DFT results

formula & space group & system & theory & remark & highest Γ-point phonon frequency [cm^-1] & measured \\
\hline
In4P2AsSb & P3m1 & - & CHGNet 0.3.0 (machine-learned potential) & without LO-TO splitting & 217 & - \\
Cs$_{3}$Mo$_{2}$O$_{7}$Br & No. 194 & - & r2SCAN meta-GGA & without LO-TO splitting & 962 & - \\
Li₂NaInCl₆ & No. 146 & constrained to the Li₂AgInCl₆ lattice & DFT (PBEsol) & without LO-TO splitting & 297 & - \\
Sr$_{2}$SiTe$_{2}$Se$_{2}$ & No. 11 & - & r2SCAN+rVV10 & without LO-TO splitting & 409 & - \\
LaPdZnSi2 & I-4m2 & - & PET-OMAD-S (machine-learned potential) & without LO-TO splitting & 400 & - \\
Pt$_{2}$RhCoAl$_{4}$ & No. 65 & - & DFT (PBEsol) & without LO-TO splitting & 348 & - \\
sodium indate & No. 122 & - & PET-OMat-S (machine-learned potential) & doubtful: it relaxed to a cell whose proportions differ from the given one's by over 8%; without LO-TO splitting & 587 & - \\
LaCu$_{2}$SnGe & No. 107 & - & PET-OMat-S (machine-learned potential) & without LO-TO splitting & 204 & - \\
plutonium(III) oxysulfide & No. 164 & under uniaxial strain of +0.8% in the [0001] direction & MACE-MPA-0 (machine-learned potential) & without LO-TO splitting & 347 & - \\
Pb2TeBr2 & R-3m & - & rVV10 & without LO-TO splitting & 128 & - \\
WMo2 & Fmmm & - & DFT (PBEsol) & without LO-TO splitting & 242 & - \\
Sr$_{2}$HfZrP$_{4}$ & No. 10 & - & DFT (PBEsol) & without LO-TO splitting & 322 & - \\
Pt$_{2}$Pd$_{2}$Mg & No. 71 & - & r2SCAN meta-GGA & without LO-TO splitting & 277 & - \\
TiTaAl & No. 194 & - & EAM (force field) & without LO-TO splitting & 291 & - \\
In3Al3NP5 & P3m1 & at 3 GPa & N12 & without LO-TO splitting & 537 & - \\
LiRuCl6 & R-3 & - & r2SCAN meta-GGA & not the ground state; without LO-TO splitting & 349 & - \\
wurtzite mercury selenide & No. 186 & - & DFT (PBEsol) & without LO-TO splitting & 176 & HgSe (F-43m): highest zone-centre phonon 133 cm⁻¹ (90 K, Raman scattering) \\
sodium trititanate & No. 11 & - & HSE06 hybrid DFT & without LO-TO splitting & 934 & - \\
Au$_{2}$SbF$_{8}$ & No. 12 & - & r2SCAN+rVV10 & without LO-TO splitting & 689 & - \\
B19 NbPt & - & under uniaxial strain of +1.6% in the [001] direction, other dimensions fixed & r2SCAN meta-GGA & without LO-TO splitting & 198 & - \\
Nb4Pt & C2/m & - & r2SCAN meta-GGA & without LO-TO splitting & 232 & - \\
Mg$_{3}$Cd$_{2}$ZnTe$_{6}$ & No. 115 & - & PET-OMAD-S (machine-learned potential) & without LO-TO splitting & 282 & - \\
HgP$_{2}$ & No. 33 & - & r2SCAN meta-GGA & without LO-TO splitting & 462 & - \\
Ag$_{2}$AlTlS$_{4}$ & No. 82 & - & PET-OMat-S (machine-learned potential) & without LO-TO splitting & 401 & - \\
MgPd$_{5}$ & No. 65 & - & HISS & without LO-TO splitting & 251 & - \\
Cs2MgH4 & I4/mmm & -1.6% uniaxial strain along [100] & AM05 & without LO-TO splitting & 985 & - \\
KH$_{2}$PO$_{3}$S & No. 8 & - & r2SCAN meta-GGA & without LO-TO splitting & 2730 & - \\
BaCuF5 & Immm & - & r2SCAN meta-GGA & without LO-TO splitting & 653 & - \\
CrSiO₂ & P2/c & - & r2SCAN+U & has imaginary modes; without LO-TO splitting & 573 & - \\
Zn$_{2}$Sn$_{2}$SbP$_{3}$ & No. 5 & - & r2SCAN+rVV10 & without LO-TO splitting & 339 & - \\
YPb$_{2}$SbO$_{6}$ & No. 12 & +4.5% [001]/[010] shear strain & HSE06 hybrid DFT & without LO-TO splitting & 756 & - \\
Ti6C3N2 & C2/m & - & r2SCAN meta-GGA & without LO-TO splitting & 742 & - \\